First-principles data

NaTl2YCl6 in R-3, #148
functional: DFT-HSE06
calculated direct band gap: 5.16 eV
calculated fundamental gap including spin–orbit effects: 4.93 eV
calculated minimum direct band gap with spin-orbit coupling: 4.93 eV

NaCrP2S7 in C2
functional: DFT-r2SCAN
calculated direct band gap: 2.18 eV

scheelite strontium tungsten oxide in I41/a, #88
functional: LAK
calculated direct band gap: 5.11 eV

Fr2Te5 in C2/m, #12
functional: r²SCAN+rVV10
calculated direct band gap: 0.92 eV
calculated fundamental gap including spin–orbit effects: 0.69 eV
calculated minimum direct band gap with spin-orbit coupling: 0.84 eV

In2(TeO3)3 in Pnma, #62
functional: DFT-HSE06
calculated direct band gap: 4.36 eV
calculated fundamental gap including spin–orbit effects: 4.29 eV
calculated minimum direct band gap with spin-orbit coupling: 4.31 eV

Sr3CeNp2N6 in C2/m, #12
functional: DFT-r2SCAN
calculated direct band gap: 0.37 eV
calculated fundamental gap including spin–orbit effects: 0.23 eV

Y3AuO6 in P-1
functional: DFT-HSE06
calculated direct band gap: 3.66 eV
calculated fundamental gap including spin–orbit effects: 3.62 eV
calculated minimum direct band gap with spin-orbit coupling: 3.70 eV

GdSbBr6 in C2, #5
functional: DFT-HSE06
calculated direct band gap: 3.83 eV
calculated fundamental gap including spin–orbit effects: 3.53 eV

GeVF5 in C2/c, #15
functional: DFT-HSE06
calculated direct band gap: 3.15 eV

copper iodate in P21/m, #11
functional: DFT-HSE06
calculated direct band gap: 3.73 eV
calculated fundamental gap including spin–orbit effects: 3.44 eV

Na3SrNp2S6 in C2/m, #12
functional: DFT-HSE06
calculated direct band gap: 0.12 eV

delafossite copper(I) aluminate in R-3m, #166
functional: DFT-HSE06
calculated direct band gap: 3.99 eV
mass density: 5.11 g/cc
E_hull (compound itself excluded from the hull): -35 meV/atom
expt.: density = 5.06 g/cm³ (delafossite)

Ba3Lu2OsO9 in P-3m1
functional: DFT-HSE06
calculated direct band gap: 1.14 eV

Cs2HgSn3S8 in P212121, #19, at the r2SCAN+rVV10 geometry
functional: G0W0 from r²SCAN, plus r²SCAN's shift by spin-orbit coupling
calculated direct band gap: 3.08 eV
expt.: band gap = 2.72 eV (orthorhombic)

Sr2LaNbO6 in P21/c
functional: DFT-HSE06
calculated direct band gap: 4.93 eV
calculated fundamental gap including spin–orbit effects: 4.74 eV

ordered HgAs1.5P0.5 in P21, #4
functional: DFT-HSE06
calculated direct band gap: 1.08 eV

dicesium potassium ferricyanide in P21/c, #14
functional: DFT-HSE06
calculated direct band gap: 3.15 eV

SrCuN in C2/c, #15
functional: DFT-HSE06
calculated direct band gap: 1.37 eV
calculated fundamental gap including spin–orbit effects: 1.36 eV

PbZnO2 in Ima2, #46
functional: DFT-HSE06
calculated direct band gap: 3.46 eV
mass density: 8.07 g/cc
E_hull (compound itself excluded from the hull): 64 meV/atom

K2Cd(CO3)2 in R-3m, #166
functional: DFT-HSE06
calculated direct band gap: 4.60 eV
calculated fundamental gap including spin–orbit effects: 4.60 eV

CsLiEu2O4 in Cmcm, #63
functional: DFT-HSE06
calculated direct band gap: 2.94 eV

Tl3Pu2TiS6 in C2/m, #12
functional: DFT-r2SCAN
calculated direct band gap: 0.35 eV
calculated fundamental gap including spin–orbit effects: 0.26 eV

CdZnSeS in P3m1, #156
functional: DFT-HSE06
calculated direct band gap: 2.24 eV
calculated fundamental gap including spin–orbit effects: 2.16 eV
expt.: Cd0.5Zn0.5S0.5Se0.5 (wurtzite, P63mc): band gap = 2.45 eV (film, 300 K, optical transmission)

Na2CoGeO4 in Pmn21
functional: DFT-HSE06
calculated direct band gap: 3.20 eV

Hg2PdF8 in C2/m, #12
functional: DFT-r2SCAN
calculated direct band gap: 2.04 eV
calculated fundamental gap including spin–orbit effects: 1.93 eV

BaSb2B2O7 in R32, #155
functional: r²SCAN+rVV10
calculated direct band gap: 3.38 eV

CsKEu2Bi2 in P4mm, #99
functional: r²SCAN+rVV10
calculated direct band gap: 0.17 eV
calculated fundamental gap including spin–orbit effects: 0.00 eV

K2NiF4-type dicalcium germanate
functional: DFT-HSE06
calculated direct band gap: 5.70 eV
calculated fundamental gap including spin–orbit effects: 5.18 eV

YbYGe2O7 in C2, #5
functional: DFT-HSE06
calculated direct band gap: 5.21 eV

C19H13BrO2 in P21, #4
functional: DFT-HSE06
calculated direct band gap: 3.58 eV
calculated fundamental gap including spin–orbit effects: 3.58 eV

TlTmSe2 in R-3m, #166
functional: GW (G0W0 from r²SCAN)
remark: 4f levels left out
calculated direct band gap: 3.16 eV
QP renormalization factor Z_VBM: 0.79
Z_CBM: 0.81
calculated fundamental gap including spin–orbit effects: 1.95 eV
calculated minimum direct band gap with spin-orbit coupling: 3.00 eV

potassium hexabromohafnate in Fm-3m, #225
functional: DFT-HSE06
calculated direct band gap: 4.21 eV
calculated fundamental gap including spin–orbit effects: 4.04 eV
calculated minimum direct band gap with spin-orbit coupling: 4.04 eV